With r2SCAN+rVV10, we obtain for AsCaLaSe (R3m, no. 160) (absolute temperature 600 K) a cubic forces at classical thermal displacements percent of harmonic of 24, a four phonon percent of heat carrying phonons scattering of 15 and a tunnelling percent of conductivity of 3.
Calculations on BrMoS (F-43m, no. 216) with r²SCAN yield a powder d of 26.4 pm/V, a largest d with pump and harmonic polarised alike of 36.1 pm/V, a refractive index of 2.744 and a Miller ratio of 0.095 pm/V.
Calculations on InO8PaV2 (I-4, no. 82) with r²SCAN yield a magnetisation of 0.17 T.
Calculations on SSe2Zr (P21/m, no. 11) with r2SCAN and r2SCAN+rVV10 yield a static dielectric constant of 13.0.
With r2SCAN + SOC, we obtain for Y2GeTaN5 (Cmc21) a valence spin splitting of 4 meV, a valence spin splitting coefficient α of 0.10 eV Å and a conduction spin splitting of 0.00 meV.
Calculations on AuFrSe3U (Cmcm, no. 63) with r2SCAN+rVV10 yield a magnetisation of 0.13 T.
With GGA-PBEsol, we obtain for Al2GaN3 (Imm2, no. 44) a lowest optical phonon at the zone centre (negative if imaginary) of 210.7 cm⁻¹, a mean electronic relative permittivity of 5.011 and a long-wavelength refractive index (mean over directions) of 2.239. In the lab, Al2GaN3 (alloy, P63mc) shows a refractive index of 2.211 (film, along c, prism coupling at 632.8 nm).
With r2SCAN+rVV10, we obtain for Au2Br3ClRb6 (C2/m, no. 12) a distance to the next valence band of 0.00 eV.
Calculations on KNb0.25Sb0.75O3/CaSnO3 grown on CaSnO3(001) with a dielectric-dependent hybrid + SOC yield a hole barrier from the first layer into the second of 0.337 eV, a calculated first layer's gap of 3.327 eV and a calculated second layer's gap of 4.986 eV.
Calculations on Co4MnNi (P2/m, no. 10) (lattice fixed to that of MnCo4Pd) with vdW-DF-cx yield a density of states within about 0.2 eV of the Fermi level of 1.003 states/eV per atom, a spin polarisation near the Fermi level of -58.95 % and a largest spin moment on one atom of 3.241 μB.
With r2SCAN + SOC, we obtain for holes in perovskite yttrium scandate a highest power factor over relaxation time (300 K) of 8.0 ×10¹⁰ W/(m K² s), a highest power factor over relaxation time (600 K) of 22 ×10¹⁰ W/(m K² s) and a highest power factor over relaxation time (900 K) of 30 ×10¹⁰ W/(m K² s).
With r²SCAN, we obtain for Au3NiPb4Y4 (P-43m, no. 215) a bulk modulus of 81 GPa.
Calculations on BCr2Pt6 (Fm-3m, no. 225) with r²SCAN yield a magnetisation of 0.67 T and a spin polarisation at Fermi level of 61 %.
With r²SCAN, we obtain for Ag2Al3Hf2IrZr (Amm2, no. 38) an interband ε2 (3 eV) of 12 and an interband ε2 (5 eV) of 9.6.
With r2SCAN+rVV10, we obtain for the Pt2Si(112)/Pt(100) interface a work of separation of 3.87 J/m², a shortest distance across of 2.34 Å and a contact potential of -0.495 eV.
Calculations on Be5CaP4 (P2/m, no. 10) with r²SCAN yield a formation energy of -0.58 eV per atom.
Calculations on LiO2Cl (Cmcm) with RPA@r2SCAN (remark: doubtful: it includes the strain energy of another functional's geometry) yield a formation energy of -0.73 eV per atom.
Calculations on Fe3Pd2Pt (Cmmm, no. 65) with r²SCAN yield a magnetic moment of 1.77 μB per atom.
Calculations on the (031) surface plane of Al5As3S3 (I212121, no. 24) with r2SCAN+rVV10 yield a surface energy of 0.86 J/m².
With HSE, we obtain for In2Si2O7 (C2/m) (temperature: 300) a lattice thermal conductivity along c at 300 K by the Boltzmann equation in HSE06 of 10.36 W/(m K).
Calculations on the (111) surface plane of NNi6Pd2 (Fm-3m, no. 225) (4.2-Å-thick slab) with HSE yield a calculated band gap of 0.00 eV.
With PBE0, we obtain for AuKPRb (Ama2, no. 40) a calculated band gap of 2.23 eV.
With r2SCAN with hybrid band edges, we obtain for a-Ti0.6La0.4O1.8 deposited on GaN (remark: a learned potential made the glass) a hole barrier of 0.795 eV.
With SevenNet-0 (machine-learned potential), we obtain for AgGd2Zn (P4/mmm, no. 123) ((001) biaxial strain, ε = +1%) an energy relative to the unstrained cell of 0.870 meV/atom and a mean in-plane stress, positive in tension of 0.579 GPa.
With GW (G0W0 from r2SCAN), we obtain for BaBiO6ScSr (R3, no. 146) a calculated smallest direct gap of 4.196 eV.
With r2SCAN+D3(BJ), we obtain for GaIn3SSe3 (R3m, no. 160) (shear strain of +4.5% between the [1-100] and [0001] directions) a lowest optical phonon at the zone centre (negative if imaginary) of 11.78 cm⁻¹.
With GGA-PBEsol, we obtain for NbW4 (I4/m) a bulk modulus of 293 GPa.
With r2SCAN+rVV10, we obtain for AgZn3 (P-6m2, no. 187) (remark: doubtful) a density of states within about 0.2 eV of the Fermi level of 0.201 states/eV per atom and a mean Fermi velocity of 12.13 10⁵ m/s.
With HSE, we obtain for Cr on Ge's site in GeSeS (P21/c) a transition level above valence band (0/-1) of 1.21 eV and a transition level below conduction band (0/-1) of 1.41 eV.
Calculations on LiOH (P4/nmm) with r2SCAN+rVV10 yield a bulk modulus of 26 GPa. Measurements on it find a bulk modulus of 11.4 GPa (neutron powder diffraction).
Calculations on the Al(110)/α-In2Se3 monolayer (octahedral In down) contact with r2SCAN+rVV10 (remark: the sheet didn't stay whole) yield a unrelaxed work of separation of 1.480 J/m², a spacing of 2.142 Å and a work function of the contact of 4.142 eV.
Calculations on Mg4IrPtAl2 (P-6m2) (at 6 GPa) with GGA-PBEsol yield a reflectance at 589 nm of 51.55 %, a refractive index at 589 nm of 3.189, an extinction coefficient at 589 nm of 2.963 and an extinction coefficient at 193 nm of 1.811.